DFT results

Task: estimate the r2SCAN meta-GGA result for RbZnAs [P-6m2].
Answer: enthalpy of formation -0.57 eV per atom

Task: estimate the DFT-LDA result for Au2AgIn [P3m1].
Answer: enthalpy of formation -0.01 eV per atom

Q: What does r2SCAN+rVV10 give for MgSiO2(OH)2 [P21/c]?
A: The enthalpy of formation is -2.24 eV per atom.

Task: estimate the r2SCAN meta-GGA result for BaIrAl [P4/nmm] (spin polarization neglected).
Answer: enthalpy of formation -0.61 eV per atom

Task: estimate the r2SCAN+D4 result for BiI2Br [Immm].
Answer: enthalpy of formation -0.58 eV per atom

Q: What does GGA-PBEsol give for HfGe2SiO8 [Pm]?
A: The enthalpy of formation is -2.36 eV per atom.

Task: estimate the r2SCAN meta-GGA result for KSr2NbS5 [I4/mcm].
Answer: enthalpy of formation -1.74 eV per atom

As measured, TiS2 (P-3m1) has a formation enthalpy of -407 kJ/mol (powder, thermochemical tables of Kubaschewski et al.).
Task: estimate the r2SCAN+rVV10 result for titanium disulphide [R-3m].
Answer: enthalpy of formation -1.51 eV per atom